Computed values

Zr3B2 [No. 194] was studied in r2SCAN, where its calculated density equals 6.22 g/cc, its E_coh per atom equals 6.48 eV per atom and its DOS at E_F equals 0.45 per eV per atom.
Within PBE, B1 tantalum monocarbide (under biaxial strain of +1.6% in the (001) plane, other dimensions fixed) is found to have a N(E) within ~0.2 eV of E_F of 0.334 states/eV per atom, an average Fermi velocity of 9.176 10⁵ m/s, a strain energy per atom of 13.25 meV per atom and an average in-plane normal stress (+ tensile, − compressive) of 12.25 GPa.
CaF2 (calcium fluoride) [No. 225] (-0.5% (001) biaxial strain) was studied in PBE, where its strain energy per atom equals 0.396 meV per atom and its average in-plane normal stress (+ tensile, − compressive) equals -0.878 GPa.
An atomically thin sheet of monoclinic indium monoselenide (4-layer stack) was studied in PBE+D3(BJ), where its cleaving energy equals 0.53 J/m^2.
Within PBE, FeNbO4 (iron orthoniobate) [No. 12] is found to have a net magnetic moment μ of 0.00 Bohr magnetons per atom.
Within LDA, an atomically thin sheet of SnGeSe2 [No. 26] (1L nanosheet) is found to have a cleaving energy of 0.46 J/m^2.
Sr2CuO2F2 [I4/mmm] (double counting: following, kelvin: 600) was studied in PBEsol+DMFT at 600 K, where its magnetic-ion share of the DMFT DOS at the gap edge where that share is smaller (0 if gapless or if a wide band sets the gap) equals 0.0 %.
Within r2SCAN, LaPt2Be2C [No. 139] is found to have a net magnetic moment μ of 0.00 Bohr magnetons per atom.
CaHo2S4 [No. 62] was studied in r2SCANh, where its cell volume per atom equals 23.4 Å³/atom.
Within PBEsol, CaCuO2 [P4/mmm] (at 5 GPa) is found to have a basal-plane ρλ of 11.92 10⁻¹⁶ Ω m² and a c-axis resistivity–mean free path product of 691.7 10⁻¹⁶ Ω m².
Within r2SCAN, β-ThNi2P2 is found to have a solar absorptivity of a planar surface of 49 %, a plasmonic quality factor −ε_1/ε_2 at 633 nm of 0.00, a R(633 nm) of 50 %, a ΔR between polarizations at 633 nm of 8 points, a ratio of the second-largest to the largest principal plasma energy of 1 and a luminous transmittance in daylight (10 nm film) of 24 %.
Within r2SCAN, K4P2S6 [No. 12] is found to have a cell volume per atom of 31.3 Å³/atom.
LiNiGe [No. 129] (wavelength: 633, thickness: 10) was studied in r2SCAN, from the optical spectrum, where its plasma frequency of the conduction electrons equals 5.12 eV.
Within r2SCAN, L12 ScPd3 [No. 221] is found to have a N(E) within ~0.2 eV of E_F of 0.552 states/eV per atom, an average Fermi velocity of 4.219 10⁵ m/s, a free-carrier plasma energy averaged over all directions of 4.896 eV and a ρ_0λ averaged over transport directions of 11.87 10⁻¹⁶ Ω m².
FeCoP4 [No. 14] was studied in r2SCAN (remark: the magnetic order is undecided), where its net magnetic moment μ equals 0.00 Bohr magnetons per atom.
B2NAs [No. 115] (under uniaxial strain of -1.5% in the [110] direction) was studied in PET-OMat-S (machine-learned potential), where its cell volume per atom equals 9.7 Å³/atom.
Hf3TeSe2S3 [No. 8] was studied in r2SCAN+rVV10, where its calculated density equals 6.53 g/cc, its formation energy ΔE_cp relative to the most competing phases equals 18 meV per atom and its E_coh per atom equals 5.70 eV per atom.
Within r2SCAN, RuPtAgAl [No. 216] is found to have a cell volume per atom of 14.8 Å³/atom.
Within HSE06, AlBNAs [No. 160] is found to have a calculated electronic band gap of 0.99 eV.
Experiment gives LaAuO3 (Pbcm) a volume of 15.02 Å³/atom (diffraction). LaAuO3 [P2/c] was studied in HSE06, where its cell volume per atom equals 14.8 Å³/atom.
MnZnSb [No. 11] was studied in r2SCAN+rVV10, where its net magnetic moment μ equals 0.00 Bohr magnetons per atom.
Experimentally, GeTe (R3m) has a bulk modulus of 49.9 GPa. rhombohedral germanium monotelluride was studied in PBEsol, where its incompressibility equals 44 GPa.
CaMg2SbAs [No. 164] ((2,2) superlattice) was studied in PET-OMAD-S (machine-learned potential), where its modulus of rigidity (Hill average) equals 30.44 GPa, its Hill-averaged Young's modulus equals 74.34 GPa, its elastic stiffness coefficient c11 equals 87.08 GPa, its elastic stiffness coefficient c12 equals 31.49 GPa, its elastic stiffness coefficient c13 equals 23.62 GPa and its elastic stiffness coefficient c33 equals 71.37 GPa.
In experiments on CaSiO3 (β (wollastonite), P-1), the density is 2.92 g/cm³. CaSiO3 (calcium metasilicate) [No. 167] was studied in PBEsol, where its calculated density equals 2.833 g/cc, its ⟨d_NN⟩ equals 1.737 Å, its unit cell dimension a equals 5.401 Å, its cell length c equals 16.17 Å and its average distance from the Si site to its 3 nearest neighbors equals 1.586 Å.
Within r2SCAN, ScVNi2H6 [No. 38] is found to have a calculated density of 5.11 g/cc, an E_coh per atom of 3.52 eV per atom and a DOS at E_F of 0.20 per eV per atom.
Within HSE06+D3, AgCuAl2Te4 [No. 82] is found to have a net magnetic moment μ of 0.00 Bohr magnetons per atom.
TlHg4F5 [No. 8] was studied in PBE, where its calculated density equals 8.40 g/cc, its formation energy ΔE_cp relative to the most competing phases equals 44 meV per atom and its E_coh per atom equals 2.12 eV per atom.
When GaTe (C2/m) is measured, the surface ionisation energy is 4.95 eV. A sheet of monoclinic GaTe [C2/m] (2 layers) was studied in PBE0@PBE, where its surface IP equals 5.54 eV.
LiZrPt6 [No. 123] was studied in PBE, where its calculated electronic band gap equals 0.00 eV.
Experimentally, Mg2Si (Fm-3m) has a volume of 21.34 Å³/atom (diffraction). Within PBEsol, Mg2Si [Fm-3m] is found to have a cell volume per atom of 21.1 Å³/atom.
Within r2SCAN, ScLiGe [P63mc] is found to have a calculated electronic band gap of 0.00 eV.
U2Ni3Si [P63/mmc] was studied in PBEsol, where its cell volume per atom equals 14.2 Å³/atom.